Al2YbCeO6 [No. 44] by r2SCAN+U => mean Bader basin volume (Ce) 15.3 Å³, mean Bader basin volume (Yb) 12.5 Å³, mean Bader basin volume (Al) 3.1 Å³, mean Bader basin volume (O) 11.6 Å³
BiBaO2I [No. 63], (010)-oriented surface, terminated by a half-occupied layer of I over Ba and Bi, from the bulk band edges by r2SCAN => surface electron affinity 3.25 eV
Cr4MnAgSe8 [No. 216] by r2SCAN => energy of formation -0.78 eV/atom
Mg3Sb2 [P-3m1] by r2SCAN with spin–orbit coupling (remark: The undoped crystal's own electrons and holes change the coefficient by 10 μV/K or more up to 10¹⁸ per cm³ at 600 K and up to 10¹⁹ at 900 K, and the second set's often at heavier doping and lower temperature too. Those values, of which some even have their sign reversed, hang on the gap, and on giving electrons and holes the same relaxation time. r2SCAN usually makes a gap too narrow. HSE06 gives these bands a gap of 0.48 eV) => undoped Seebeck coefficient (300 K) -132 μV/K, undoped Seebeck coefficient (600 K) -160 μV/K, undoped Seebeck coefficient (900 K) -163 μV/K
CsRbSe3 [Cmc21] by r2SCAN+rVV10 => bulk over shear modulus 1.86, longitudinal sound speed 2.59 km/s, transverse sound speed 1.45 km/s, mean sound speed 1.62 km/s, Debye temperature 147 K, minimum lattice thermal conductivity 0.29 W/(m K)
B4P2AsSb [No. 160], (11-20)-oriented surface, 5.1-Å-thick slab by PBEsol => work function 5.46 eV
Pt4NiSr2Ge3 [No. 115] by r2SCAN => resistivity times mean free path along worst axis 53.3 ×10⁻¹⁶ Ω m²
BiLiSSe [No. 160] by PET-OMAD-S (machine-learned potential) => elastic constant C44 21.45 GPa, Poisson's ratio (Hill average) 0.262, longitudinal speed of sound in a polycrystal 3.431 km/s, transverse speed of sound in a polycrystal 1.949 km/s, elastic Debye temperature 230.1 K
Ca3Fe7Si6O24 [P1] by r2SCAN+U => effective density of valence states at 300 K 8e+20 per cm³, distance to the next valence band of its spin 0.00 eV, distance to the valence top of the other spin 0.09 eV
O0.6667Sn0.3333 glass, Ag_i center by HSE06 (remark: this method missed its lab check; a learned potential made the glass) => standard deviation over sites of the vertical level above valence band (charge +1 to +2) 0.31 eV
Na10SrSi12 [I-43m] by r2SCAN => mean electron mass 0.63 m_e
Al2CaBa [No. 63] by r2SCAN => cohesive energy 3.07 eV/atom, density 2.57 g/cm³
1T-HfSe2 [No. 164], V_Se center, Δμ at the growth limit of lowest defect ΔHf by r2SCAN+rVV10 with HSE06 band edges (remark: further charges may be stable) => formation energy with Fermi level at valence band top (charge +2) -0.07 eV, formation energy with Fermi level at valence band top (charge +1) 1.04 eV, formation energy with Fermi level at valence band top (charge 0) 2.18 eV
ScYLi2Se2S2 [No. 10] by PET-OMat-S (machine-learned potential) => transverse speed of sound in a polycrystal 2.751 km/s, elastic Debye temperature 331.2 K
AlCdAgTe3 [No. 8], F_Te center, lattice site 2a (0.5 0 0.26), growth environment most favourable for its incorporation by r2SCAN+rVV10 with HSE06 band edges => formation energy with Fermi level at valence band top (charge +1) 1.60 eV, formation energy with Fermi level at valence band top (charge -1) 3.16 eV, formation energy with Fermi level at valence band top (charge -2) 4.65 eV, formation energy with Fermi level at valence band top (charge -3) 6.51 eV
Ba2TeSe [No. 166] by r2SCAN+rVV10 (remark: without LO-TO splitting) => top optical phonon 122 cm-1
Pd2Ni2TiHf2As4 [No. 6], at T = 600 K by r2SCAN (remark: metallic, and in good metals electrons carry most of the heat; the lattice part leaves out scattering by electrons, so may be too high) => lattice thermal conductivity within one 100 nm grain (a) 1.3 W/(m K), lattice thermal conductivity within one 100 nm grain (b) 1.9 W/(m K), lattice thermal conductivity within one 100 nm grain (c) 1.6 W/(m K)
PbSnMgTe3 [No. 44] by PBEsol => volume 30.3 Å³/atom
AgNiCaGe2 [No. 119] by r2SCAN => calculated band gap 0.00 eV
double perovskite OsYSr2O6, (10-1)-oriented surface, terminated by O over O and O by r2SCAN => surface energy 1.45 J/m2
CuPt3Y4 [No. 25] by r2SCAN => plasma frequency 4.32 eV, rms Fermi velocity 4.96 ×10⁵ m/s, resistivity times mean free path 14.1 ×10⁻¹⁶ Ω m², lowest plasma frequency 2.98 eV, highest plasma frequency 5.18 eV, resistivity times mean free path along best axis 10.2 ×10⁻¹⁶ Ω m²
rock-salt SrTe [Fm-3m] by HSE06 => calculated band gap 2.48 eV; vs expt.: smallest direct gap = 3.6 eV (optical spectroscopy)
CaCuW2O8 [P-1] by r2SCAN+U => net moment 0.00 μB/atom
WVS3Se [Imm2] by PBEsol+DMFT => largest lasting moment of a d shell in the paramagnet 0.526 μB, largest instantaneous moment of a d shell 1.845 μB
RbNbS3 [Cmc21] by r2SCAN+rVV10 => volume 26.6 Å³/atom
Cd2HgMgS4 [No. 121] by r2SCAN+rVV10 => mean Bader charge (Mg) 1.67 e, mean Bader charge (Hg) 0.59 e, mean Bader charge (Cd) 0.93 e, mean Bader charge (S) -1.03 e
SnAgK2Cl8 [No. 2] by r2SCAN+rVV10 shifted to the HSE06 gap => calculated onset above band gap 0.05 eV, onset of direct absorption at 10 per μm 1.69 eV, direct absorption at 589 nm 2.1 per μm, efficiency of an ideal solar cell 0.5 μm thick by direct absorption 21.6 %
Be2Sn2AsP3 [C2] by r2SCAN => field gradient Vzz (Be) 0.108 ×10²¹ V/m², field gradient's asymmetry (Be) 0.65, quadrupole coupling size (Be) 0.138 MHz, highest NQR line (Be) 0.074 MHz, field gradient Vzz (Sn) 1.44 ×10²¹ V/m², field gradient's asymmetry (Sn) 0.83
C14H30O22S2Zn [P-1] by r2SCAN+rVV10 => distance to the next valence band 0.32 eV
Ni3Zn2As [No. 166] by PBEsol => lowest optical phonon at the zone centre (negative if imaginary) -82.70 cm⁻¹
MgCoO3 [P-1] by r2SCAN+U => electron mass (at 15° from a) 3.8 m_e, electron mass (at 17° from [110]) 17 m_e, electron mass (at 9° from the normal to the ab plane) 20 m_e
In3Ir2Zr2Hf [No. 38] by r2SCAN => electrons per atom (filled shells, Hf 5d) 3.0, band centre from the Fermi level (filled shells, Hf 5d) -2.92 eV, electrons per atom (filled shells, Zr 4d) 3.0, band centre from the Fermi level (filled shells, Zr 4d) -2.72 eV, electrons per atom (filled shells, Ir 5d) 8.0, band centre from the Fermi level (filled shells, Ir 5d) -3.27 eV